First-principles data

| crystal | symmetry | case | theory | result | observed |
|---|---|---|---|---|---|
| MgScRhO4 | Imma | - | r²SCAN | ion-clamped dielectric constant 4.78; ionic dielectric constant 7.33; index of refraction 2.19; birefringence Δn 0.233; reflectivity below the band gap 0.139; α_e 10.6 Å³ per formula unit | - |
| BaMg3TiN4 | Cm | - | r2SCANh | ion-clamped dielectric constant 5.56; lowest optical phonon frequency ω_opt(Γ) 90 cm^-1; highest Γ-point phonon frequency including LO–TO splitting 801 cm^-1 | - |
| Sr5Bi2Te2S6 | P-3m1 | - | r2SCAN and r2SCAN+rVV10 | ion-clamped dielectric constant 7.28; ionic dielectric constant 15.0; index of refraction 2.70; birefringence Δn 0.499; reflectivity below the band gap 0.211; α_e 70.0 Å³ per formula unit | - |
| argyrodite Li6O(PO4)Br | - | - | r²SCAN | ion-clamped dielectric constant 2.73; ionic dielectric constant 6.63; index of refraction 1.65; birefringence Δn 0.000; reflectivity below the band gap 0.061; α_e 12.4 Å³ per formula unit | - |
| CaF2 | Fm-3m | - | HSE06+D3 | ion-clamped dielectric constant 2.12 | electronic permittivity 2.045 (fluorite) |
| SrPtO3 | Cmcm | - | HSE06 | ion-clamped dielectric constant 5.78; index of refraction 2.40; birefringence Δn 0.493; reflectivity below the band gap 0.170; α_e 9.14 Å³ per formula unit | - |
| chalcopyrite MgSiP2 | I-42d | - | r²SCAN | ion-clamped dielectric constant 7.72; ionic dielectric constant 2.38; index of refraction 2.78; birefringence Δn 0.054; reflectivity below the band gap 0.221; α_e 13.8 Å³ per formula unit | electronic permittivity 7.622 (single crystal, along c, ellipsometry) |
| Ba4SrAu2O8 | I4/mmm | - | HSE06 | ion-clamped dielectric constant 4.20; index of refraction 2.05; birefringence Δn 0.149; reflectivity below the band gap 0.119; α_e 31.5 Å³ per formula unit | - |
| Sr2SnO2S2 | C2/m | - | r²SCAN | ion-clamped dielectric constant 4.69; ionic dielectric constant 12.7; index of refraction 2.17; birefringence Δn 0.249; reflectivity below the band gap 0.136; α_e 18.4 Å³ per formula unit | - |
| LuZnGaO4 | R3m | - | r2SCAN0 | ion-clamped dielectric constant 3.51; lowest optical phonon frequency ω_opt(Γ) 89 cm^-1; highest Γ-point phonon frequency including LO–TO splitting 723 cm^-1 | - |
| Nd2Zr3O9 | P-1 | - | r²SCAN | ion-clamped dielectric constant 4.61; lowest optical phonon frequency ω_opt(Γ) 79 cm^-1; highest Γ-point phonon frequency including LO–TO splitting 752 cm^-1; mean polar phonon frequency 194 cm^-1 | - |
| 10H-SiC | P3m1 | - | r²SCAN | ion-clamped dielectric constant 6.61; ionic dielectric constant 3.33; index of refraction 2.57; birefringence Δn 0.043; reflectivity below the band gap 0.194; α_e 3.21 Å³ per formula unit | SiC (4H, P63mc): refractive index 2.712; SiC (phase not stated): size of the birefringence 0.043 (visible); SiC (α): electronic permittivity 6.7 (from n squared) |
| Na3AlF6 | P21/c | - | r²SCAN | ion-clamped dielectric constant 1.84; ionic dielectric constant 4.23; index of refraction 1.36; birefringence Δn 0.002; reflectivity below the band gap 0.023; α_e 6.01 Å³ per formula unit | refractive index 1.35 (at 5000 nm), size of the birefringence 0.001 (cryolite, single crystal, at 589 nm) |
| rock-salt AgBr | - | at the r²SCAN equilibrium geometry | r2SCAN with independent particles and HSE06's gap | ion-clamped dielectric constant 5.01 | electronic permittivity 4.6 |
| Ba2CaReO6 | P-1 | - | HSE06 | ion-clamped dielectric constant 4.77; index of refraction 2.18; birefringence Δn 0.092; reflectivity below the band gap 0.138; α_e 19.5 Å³ per formula unit | - |
| Cs2ThCl6 | P-3m1 | - | HSE06 | ion-clamped dielectric constant 2.78; index of refraction 1.67; birefringence Δn 0.021; reflectivity below the band gap 0.063; α_e 26.2 Å³ per formula unit | - |